Calculated properties

## Eu$_2$In (Pnma), (101) facet, Eu-terminated, with In and 2 Eu beneath
r2SCAN results
workfunction: 2.95 eV

## scheelite-type CaZnF$_4$
HSEsol results
atomic volume: 12.4 Å^3/atom
measured: volume = 13.00 Å³/atom (diffraction)

## RaPb$_2$Sb$_2$ (R$\bar{3}$m)
r²SCAN+rVV10 results
calculated min. direct gap: 0.12 eV
calculated band-gap energy (incl. SOC): 0.12 eV

## film of tetragonal FePd(001) on trigonal HfTe$_2$(0001)
r²SCAN+rVV10 results
work of interfacial separation: 1.19 J m-2
shortest nearest-neighbour distance across the interface: 2.70 Å
Φ(FePd) − Φ(HfTe$_2$): -0.18 eV

## Cs$_3$TaO$_2$S$_2$ (Imm2), at 0.5 GPa
HSE06 results
calculated VBM–CBM gap: 4.18 eV

## Sc$_4$CoNi$_3$ (P4/mmm), (110) facet, 11.0 Å slab
BEEF-vdW results
maximum spin magnetic moment on a single atom: 0.003 μ_B

## TlAgO(SeO$_4$) (C2/c)
r²SCAN with spin–orbit coupling results
magnitude of the valence-band spin splitting: 0.00 meV
coefficient α of the SOC-induced valence-band spin splitting: 0.00 eV Å
spin splitting of the conduction band: 0.00 meV
spin-splitting strength α in the conduction band: 0.00 eV Å

## LuAuSSe (C2/m)
TM results
CBM effective mass: 0.17 m_0

## RbY(TeO3)2 (Pnma)
LAK results
calculated VBM–CBM gap: 3.62 eV

## MgCd$_2$Hg$_2$Se$_5$ (I$\bar{4}$m2), uniaxial ε_[110] = -3.6%, ε$_⊥$ = 0
HISS results
calculated E$_g$ (direct): 1.314 eV
E$_{strained}$ − E$_{unstrained}$: 7.987 meV per atom
uniaxial stress (tension positive): -2.556 GPa

## P2Te2SeS (P-1)
PBEsol results
softest optical mode frequency at q = 0 (negative if unstable): 50.47 cm^-1

## BaMg2AlSb3 (C2/m)
r²SCAN+rVV10 results
heat of formation: -0.68 eV per atom

## Cs$_5$FeO$_4$ (P2$_1$/c), (100) facet, Cs-terminated, with O and Cs beneath
r²SCAN+U+rVV10 results
remark: The ionisation energy lies outside the usual range, so it may be wrong
outward relaxation of surface Cs atoms relative to the slab center: -0.21 Å

## Mn$_2$PaF$_{11}$ (C2/c)
r²SCAN+U results
nearest-neighbour bond length d(Mn–F): 1.72 Å
nearest-neighbour bond length d(Pa–F): 2.18 Å

## VCo6Si (P4/mmm)
r²SCAN with spin–orbit coupling results
orbital magnetic moment of vanadium with spins along c: -0.017 μ_B
m$_{orb}$(V) for M ∥ a: -0.015 μ_B

## theta-CuAl2 (I4/mcm)
optB86b-vdW results
bulk modulus B$_0$: 101 GPa
measured: bulk modulus = 117 GPa (powder, equation of state fit)

## LuBiO4 (C2/c), (021) surface, ending in half a plane of O over half a plane of O and O
r2SCAN results
specific surface energy: 0.90 J m-2

## PtSiBi (C2/m)
r2SCAN results
colour parameter L*: 80
CIELAB a*: -3
b*: 3
chroma in the CIE L*a*b* colour space: 4

## body-centered cubic Ag$_3$PO$_4$, (211) facet
r2SCAN results
specific surface energy: 0.56 J m-2

## RbZn2In2F7 (R32)
r2SCAN results
magnitude of e²qQ/h at the Zn site: 11.7 MHz
position of the highest-frequency peak in the zinc NQR spectrum: 3.50 MHz
V$_{zz}$(In): -12.3 ×10²¹ V/m²
asymmetry parameter η of the In EFG tensor: 0.00
magnitude of e²qQ/h at the In site: 230 MHz
position of the highest-frequency peak in the indium NQR spectrum: 38.3 MHz

## NbAu (Pnma)
PET-OMat-S (machine-learned potential) results
remark: without LO-TO splitting
highest phonon wavenumber at q = 0 (without LO–TO splitting): 196 cm^-1

## Co$_2$Cu$_2$Al (R$\bar{3}$m)
MACE-MPA-0 (machine-learned potential) results
elastic tensor component C$_{44}$: 48.48 GPa
Poisson's ratio (Voigt–Reuss–Hill average): 0.330
longitudinal sound velocity v$_l$ (polycrystalline): 5.163 km s⁻¹
S-wave velocity of the polycrystalline material: 2.599 km s⁻¹
Debye temperature from elastic wave velocities: 381.2 K

## K$_2$AgPS$_4$ (P$\bar{1}$)
r²SCAN+rVV10 results
V$_{zz}$(Ag): 12.7 ×10²¹ V/m²
asymmetry parameter η of the Ag EFG tensor: 0.31
V$_{zz}$(P): -1.17 ×10²¹ V/m²
asymmetry parameter η of the P EFG tensor: 0.59

## U$_3$O$_8$ (Cmcm)
HSE06 results
calculated E$_{gap}$ (HOMO-LUMO): 2.224 eV
maximum spin magnetic moment on a single atom: 0.868 μ_B

## La$_2$MgSnO$_6$ (P2$_1$/c)
HSE06 results
calculated VBM–CBM gap: 5.78 eV

## Au$_2$InO$_4$ (I4$_1$/a)
SevenNet-0 (machine-learned potential) results
heat of formation: -0.62 eV per atom

## CuAu-type NiPt, Ni-site Mo, 1 in every 16 substituted
r2SCAN results
substitutional energy: -0.45 eV

## WHf$_3$S$_8$ (P$\bar{6}$m2)
LDA results
DOS within ~0.4 eV of E$_F$: 0.247 states/eV per atom

## CoFeSe$_2$ (P$\bar{4}$m2)
r²SCAN+rVV10 results
CBM effective mass: 6.50 m_0

## Ag$_2$MgSnS$_4$ (I$\bar{4}$)
r2SCAN results
remark: signs depend on the cell's orientation
nonlinear optical coefficient d$_{14}$: 12.2 pm/V
nonlinear optical coefficient d$_{31}$: -1.79 pm/V

## NiIrB (Fdd2)
r2SCAN results
N(E$_F$) with SOC: 0.59 per eV per atom
SOC-corrected cohesive energy: 5.93 eV per atom

## Ca$_3$AgAl$_3$Ge$_2$ (P$\bar{6}$2m), (11$\bar{2}$1) facet, terminated by half a plane of AgAl, with Ca beneath
r2SCAN results
workfunction: 3.37 eV